Simulation summary

Crystal; Symmetry; Method; Result; measured
ordered Cs₀.₅Rb₀.₅At; R-3m; hybrid DFT (HSE06); theoretical minimum direct band gap 3.96 eV; -
BaI₃Li; Cmcm; hybrid DFT (HSE06); theoretical minimum direct band gap 4.40 eV; -
CeCl₆Sn; P-31c; hybrid DFT (HSE06); theoretical minimum direct band gap 1.32 eV; -
MgN₂Sn; R-3m; r²SCANh; "theoretical minimum direct band gap 3.49 eV; density ρ 6.40 g/cc; E_hull (compound itself excluded from the hull) 65 meV/atom"; MgN2Sn (alloy, Fm-3m): band gap = 2.3 eV